First-principles data

Calculations on Sc6Te2S (space group C2/m) with r²SCAN yield an elastic constant (C46) of -9.4 GPa.
With PBEsol, we obtain for Ce2SO3 (space group Pn-3m) a formation energy of -2.70 eV per atom.
Calculations on monoclinic Y₂SiO₅(111̄) deposited on C54 RuAl₂(001), coincidence cell 2 with r²SCAN+rVV10 yield a work of separation of 1.21 J/m², a shortest distance across of 1.93 Å and an interface dipole of -2.09 eV.
With r²SCAN+rVV10, we obtain for 1L-PbBi₂Te₄/1L-ZrSe₂ a binding energy of 13.7 meV/Å², a spacing of 3.48 Å and an interface dipole of -0.128 eV.
Calculations on La5BiTe4 (space group I4/mmm) with PBEsol with spin–orbit coupling yield a phonon-limited resistivity at 300 K of 27.0 μΩ cm.
Calculations on L12 TiIr3 (space group Pm-3m) (-1% biaxial strain in the (001) plane) with OFR2 yield a volume of 14.0 Å³ per atom. As measured, unstrained TiIr3 (Pm-3m) has a volume of 14.21 Å³/atom (diffraction).
Calculations on orthorhombic Mn1 O4 Sn1 (space group Cmmm) (at 600 K) with r²SCAN+U yield a frequency below which heat is carried in 100 nm grains (50%) of 147 cm-1 and a frequency below which heat is carried in 100 nm grains (90%) of 356 cm-1.
With LAK, we obtain for hexagonal Ag1 Sn1 Zr1 (space group P6₃mc) a formation energy of -0.16 eV per atom.
Calculations on monoclinic Bi1 Pb1 Te3 (space group P2₁/m) with TASK yield a density of states within about 0.2 eV of the Fermi level of 0.347 states/eV per atom.
With r²SCAN, we obtain for hexagonal Ba2 H3 La1 O6 Ti3 (space group P6₃/mmc) a largest atomic moment of 0.52 μB, a magnetisation of 0.00 T, a size of the spin polarisation at Fermi level of 0.00 % and a lead of parallel spins over the best other order of -6 meV per magnetic atom.
Calculations on trigonal Ce1 I1 Si1 (space group P3̄m1) with r²SCAN+rVV10 yield a magnetic moment of 0.00 μB per atom.
With r²SCAN+rVV10, we obtain for ZrSnSe2S2 (space group Pmn21) a bulk over shear modulus of 1.73, a longitudinal sound speed of 3.47 km/s, a transverse sound speed of 1.98 km/s, a mean sound speed of 2.20 km/s, a Debye temperature of 224 K and a minimum lattice thermal conductivity of 0.48 W/(m K).